CdSiP0.214As1.786 [I-42d], random solid solution by r2SCAN -> volume 24 Å³/atom
LiHoO2 [R-3m] by r2SCAN -> volume 12 Å³/atom
SrBaNH [R3m] by PET-OMAD-S (machine-learned potential) -> volume 21 Å³/atom
LuNiC2 [P4/nmm] by r2SCAN -> volume 11 Å³/atom
Co3Ni [Pm-3m], at 6 GPa by revTPSS -> volume 10 Å³/atom
AgSeO3 [P21/m], +1.5% biaxial strain in the (001) plane by HSE06 -> volume 13 Å³/atom
Ta2Fe3Rh [P63/mmc] by r2SCAN -> volume 14 Å³/atom
MoPt6Ga [P4/mmm] by r2SCAN -> volume 15 Å³/atom
Yb6Ga2As2Se5 [R-3m] by r2SCAN+rVV10 -> volume 24 Å³/atom
AcTcO4Br [C2/m] by r2SCAN -> volume 21 Å³/atom
Ru2Ni [C2/c] by PBEsol -> volume 12 Å³/atom
C8H12N4 [P-1] by r2SCAN+rVV10 -> volume 9 Å³/atom [expt.: volume 9.86 Å³/atom (183 K, diffraction)]
La4NiMn3O12 [P-1] by r2SCAN+U -> volume 12 Å³/atom
Mg5ZnO6 [C2/m] by r2SCAN -> volume 9 Å³/atom
Pr3HoO6 [R-3] by r2SCAN -> volume 17 Å³/atom
C13H17FO2 [C2] by r2SCAN+rVV10 -> volume 9 Å³/atom